Calculations on palladium diselenide (PdSe₂) (Pa3̄, No. 205) with PBEsol+DMFT yield a linear specific heat coefficient γ of 5.028 mJ/(mol K²).

Calculations on Ti₅VSn₂O₂ (Amm2, No. 38) with PBEsol+DMFT yield a linear specific heat coefficient γ of 23.19 mJ/(mol K²).

With PBEsol+DMFT, we obtain for TiCoCu (Cmcm) a linear specific heat coefficient γ of 3.780 mJ/(mol K²).

Calculations on Cr₆S (P3̄1m, No. 162) with PBEsol+DMFT yield a linear specific heat coefficient γ of 20.363 mJ/(mol K²).

With PBEsol+DMFT, we obtain for YFe₄As₂ (P4₂/mnm, No. 136) a linear specific heat coefficient γ of 49.140 mJ/(mol K²).

Calculations on Mn2P (P63/mmc) with PBEsol+DMFT yield a linear specific heat coefficient γ of 8.805 mJ/(mol K²). As measured, Mn2P (P-62m) has a Sommerfeld coefficient of 23.7 mJ/(mol K²) (by adiabatic calorimetry).

With PBEsol+DMFT, we obtain for TaMo2N (Cmmm) a linear specific heat coefficient γ of 6.092 mJ/(mol K²).

With PBEsol+DMFT, we obtain for Ca₂Ni₃P₄ (P4̄m2, No. 115) a linear specific heat coefficient γ of 11.043 mJ/(mol K²).

Calculations on FeB-type MnB (Pnma) with PBEsol+DMFT yield a linear specific heat coefficient γ of 19.440 mJ/(mol K²). In the lab, it shows a Sommerfeld coefficient of 5.48 mJ/(mol K²).

Calculations on LaNi₂Ga (R3̄m, No. 166) with PBEsol+DMFT yield a linear specific heat coefficient γ of 8.616 mJ/(mol K²).

Calculations on ReB2-type ruthenium diboride (RuB2) with PBEsol+DMFT yield a linear specific heat coefficient γ of 3.030 mJ/(mol K²). Measurements on RuB2 (Pmmn) find a Sommerfeld coefficient of 1.65 mJ/(mol K²) (from 0.085 to 3 K, from the heat capacity, on a polycrystal).

With PBEsol+DMFT, we obtain for a (110)-oriented NbAuAl surface (I4mm, No. 107) (thickness t = 8.4 Å) a linear specific heat coefficient γ of 5.952 mJ/(mol K²).

With PBEsol+DMFT, we obtain for SrRuSe3 (Pnma) a linear specific heat coefficient γ of 11.105 mJ/(mol K²).

Calculations on a thin (110)-oriented layer of TiAu₂Al (ca. 9 Å thick, outermost aluminum exchanged for thallium) with PBEsol+DMFT yield a linear specific heat coefficient γ of 8.868 mJ/(mol K²).

Calculations on Co₃Cu₂Al₂ (R3m, No. 160) with PBEsol+DMFT yield a linear specific heat coefficient γ of 64.995 mJ/(mol K²).

With PBEsol+DMFT, we obtain for ZrTi3Te8 (R-3m) a linear specific heat coefficient γ of 9.60 mJ/(mol K²).